{"compound": "rhombohedral Co7O12", "space_group": "R3, no. 146", "method": "r²SCAN+rVV10", "density [g/cm³]": 6.13, "energy above competing phases [meV/atom]": 70, "cohesive energy [eV/atom]": 4.86}
{"compound": "NiTa3S6", "space_group": "P63/mcm", "system": "double counting: fixed, kelvin: 600", "method": "PBEsol+DMFT at 600 K with a fixed double counting, paramagnetic", "paramagnet's gap by DMFT [eV]": 0.0, "mass enhancement by DMFT": 1.8, "electronic heat capacity coefficient γ by DMFT, per formula unit [mJ/(mol K²)]": 36.8, "paramagnet's largest lasting local moment along one axis by DMFT [μB]": 0.6, "largest instantaneous local moment along one axis by DMFT [μB]": 1.10, "measured": "NiTa3S6 (P6322): band gap = 0 eV (metallic, no gap)"}
{"compound": "monoclinic NbOI2", "space_group": "C2, no. 5", "method": "r²SCAN+rVV10", "density [g/cm³]": 5.55, "energy above competing phases [meV/atom]": -34, "cohesive energy [eV/atom]": 4.60}
{"compound": "cubic NaTl2YCl6", "space_group": "Fm-3m, no. 225", "method": "r²SCAN+rVV10", "net magnetic moment [μB per atom]": 0.00}
{"compound": "tetragonal Ni6InTe2", "space_group": "I4mm, no. 107", "method": "r²SCAN+rVV10", "density [g/cm³]": 8.93, "cohesive energy [eV/atom]": 4.25, "states at Fermi level [per eV per atom]": 0.53}
{"compound": "Nb2CSn MAX phase", "space_group": "P6_3/mmc, no. 194", "method": "PW91", "formation energy [eV per atom]": -0.48}
{"compound": "cubic BaSrTi2O6", "space_group": "Fm-3m, no. 225", "method": "r2SCAN", "net magnetic moment [μB per atom]": 0.00}
{"compound": "monoclinic LuY2IrI3", "space_group": "P2_1/m, no. 11", "method": "r²SCAN+rVV10", "formation energy [eV per atom]": -1.29}
{"compound": "tetragonal LaRh2In2", "space_group": "P4/nmm, no. 129", "method": "r2SCAN", "formation energy [eV per atom]": -0.64}
{"compound": "Na3TaO4", "space_group": "C2/m", "method": "HSE06", "calculated least direct gap [eV]": 5.50, "density [g/cm³]": 4.49}
{"compound": "monoclinic BiSb5Te9", "space_group": "Cm, no. 8", "system": "isolated sheet, 2 layers", "method": "PBE+D3(BJ)", "cleavage energy [J/m²]": 0.46}
{"compound": "anatase HfO2", "space_group": "I41/amd", "system": "no spin", "method": "PBE", "formation energy [eV per atom]": -3.46, "measured": "HfO2 (hafnia): formation enthalpy = -1113 kJ/mol (298.15 K)"}
{"compound": "tetragonal RaIF", "space_group": "P4/nmm, no. 129", "system": "temperature: 300", "method": "r2SCAN", "share of the heat-carrying phonons' scattering that is by four-phonon collisions at 300 K by the Boltzmann equation in r2SCAN [%]": 21, "free path beyond which half of the heat is carried at 300 K by the Boltzmann equation in r2SCAN [nm]": 9.0}
{"compound": "O3-NaCoO2", "space_group": "R-3m, no. 166", "method": "PBEsol", "lowest optical phonon at the zone centre (negative if imaginary) [cm⁻¹]": 197.8, "mean lattice thermal conductivity at 300 K [W/(m K)]": 35.12, "lattice thermal conductivity across the c axis at 300 K [W/(m K)]": 46.18, "lattice thermal conductivity along the c axis at 300 K [W/(m K)]": 13.02, "mean lattice thermal conductivity at 300 K with a single isotope of each element [W/(m K)]": 35.15, "measured": "thermal conductivity = 37 W/(m K) (in the basal plane, 300 K)"}
{"compound": "cubic CoNi3Si8", "space_group": "Pm-3m, no. 221", "method": "PBEsol", "highest zone-centre vibration of the computed cell [cm⁻¹]": 435.8}
{"compound": "1T-HfS2", "system": "isolated sheet, 4 layers", "method": "PBE+D3(BJ)", "cleavage energy [J/m²]": 0.42}